Task: estimate the r2SCAN+rVV10 result for Ag<sub>2</sub>PtY<sub>3</sub> (P4/mmm, #123).
Answer: theoretical band-gap energy 0.00 eV

Q: What does r2SCAN + SOC give for electrons in the conduction band of iridium diphosphide (IrP<sub>2</sub>) (P2<sub>1</sub>/c, #14) (remark: The undoped crystal's own electrons and holes change the coefficient by 10 μV/K or more up to 10¹⁸ per cm³ at 600 K and up to 10¹⁹ at 900 K, and the second set's often at heavier doping and lower temperature too. Those values, of which some even have their sign reversed, hang on the gap, and on giving electrons and holes the same relaxation time. r2SCAN usually makes a gap too narrow. HSE06 gives these bands a gap of 1.17 eV)?
A: The maximum S²σ/τ at 300 K is 4.2 ×10¹⁰ W/(m K² s), the maximum S²σ/τ at 600 K is 11 ×10¹⁰ W/(m K² s) and the maximum S²σ/τ at 900 K is 21 ×10¹⁰ W/(m K² s).

Task: estimate the r2SCAN with HSE06 band edges result for Co substituting for Zn (Co<sub>Zn</sub>) in CdSSe<sub>4</sub>Zn<sub>4</sub> (Imm2, #44) (Wyckoff 4d, x = 0, y = 0.4, z = 0.02).
Answer: number of unpaired electrons in the +1 charge state 4 and number of unpaired electrons in the 0 charge state 3

Task: estimate the optPBE-vdW result for Be<sub>2</sub>Bi<sub>3</sub>SbSi<sub>2</sub> (C2, #5).
Answer: heat of formation 0.25 eV/atom

Q: What does r2SCAN+rVV10 give for Sc5Te6 (P-3m1) (remark: metallic, and in good metals electrons carry most of the heat)?
A: The bulk-to-shear modulus ratio is 1.53, the longitudinal acoustic velocity is 4.38 km/s, the S-wave velocity V<sub>S</sub> is 2.59 km/s, the average sound speed v<sub>avg</sub> is 2.86 km/s, the Θ<sub>D</sub> is 284 K and the minimum lattice thermal conductivity κ<sub>min</sub> is 0.59 W/m-K.

Q: What does r²SCAN give for Pd<sub>4</sub>Se (Fdd2, #43)?
A: The theoretical band-gap energy is 0.00 eV.
In experiments on Pd4Se (P-421c), the band gap is 0 eV (a metal, no gap).

Task: estimate the r2SCAN+rVV10 with HSE06 band edges result for Tl<sub>2</sub>O(0001) (R-3m)/Rb<sub>2</sub>S(111) (Fm-3m).
Answer: valence band offset (film relative to the substrate) -0.57 eV and conduction band offset (film relative to the substrate) -2.56 eV

Task: estimate the RPBE result for 6H-perovskite Ba<sub>3</sub>O<sub>9</sub>Sb<sub>2</sub>Zn.
Answer: lattice parameter a 5.996 Å and c lattice constant 14.866 Å
Experiment gives it a = 5.857 Å (6-layer polytype, 295 K, powder X-ray diffraction).

Q: What does r²SCAN give for In<sub>3</sub>LaY (Cmcm, #63)?
A: The lanthanum electric field gradient (V<sub>zz</sub>) is 2.56 ×10²¹ V/m², the asymmetry parameter of the electric field gradient at La is 0.36, the modulus of the lanthanum nuclear quadrupole coupling e²Qq/h is 12.8 MHz, the position of the highest-frequency peak in the lanthanum NQR spectrum is 2.70 MHz, the yttrium electric field gradient (V<sub>zz</sub>) is 2.32 ×10²¹ V/m² and the asymmetry parameter of the electric field gradient at Y is 0.26.

Q: What does r2SCAN+rVV10 with HSE06 band edges give for monolayer phosphorene stacked on monolayer ZrNI (remark: this method failed a lab check: barrier for holes)?
A: The valence band offset (bottom layer relative to the top layer) is -0.0180 eV.

Task: estimate the r²SCAN result for CuMnCr4Se8 (F-43m).
Answer: plasma frequency ω<sub>p</sub> 1.68 eV, root-mean-square Fermi velocity 2.88 ×10⁵ m/s, bulk resistivity × electron mean free path 52.7 ×10⁻¹⁶ Ω m² and transport spin polarization 100 %

Q: What does HSE give for C<sub>6</sub>H<sub>6</sub>N<sub>4</sub>O (P2<sub>1</sub>/c, #14)?
A: The theoretical band-gap energy is 2.91 eV.

Task: estimate the r2SCAN+rVV10 with HSE06 band edges result for a TaAs(001) (I4<sub>1</sub>md) contact on TeO<sub>2</sub>(100) (P4<sub>1</sub>2<sub>1</sub>2) (remark: this method failed a lab check: a barrier's change between two metals on one substrate).
Answer: electron Schottky barrier 1.90 eV and hole Schottky barrier 2.23 eV

Task: estimate the r2SCAN+rVV10 result for Bi<sub>3</sub>Sr<sub>5</sub> (P6<sub>3</sub>/mcm, #193).
Answer: phonon band centre 85 cm-1, Debye temperature Θ<sub>D</sub> based on the mean phonon frequency ⟨ω⟩ 163 K, maximum phonon gap 0 cm-1, zero-point energy correction 15.8 meV/atom and constant-volume specific heat (Cv, 298 K) 0.184 J/g·K

Task: estimate the r²SCAN result for Y3Sc7 (C2/m).
Answer: 4d orbital population per Y atom (occupied states) 2.3, E<sub>F</sub>-referenced center of mass of the occupied Y 4d partial DOS -0.97 eV, 3d orbital population per Sc atom (occupied states) 1.7 and E<sub>F</sub>-referenced center of mass of the occupied Sc 3d partial DOS -0.84 eV

Task: estimate the LDA result for Br<sub>2</sub>HgI<sub>2</sub>Pb (C2/m, #12).
Answer: lowest optical-branch frequency at the BZ center (negative for an imaginary mode) 25.77 cm-1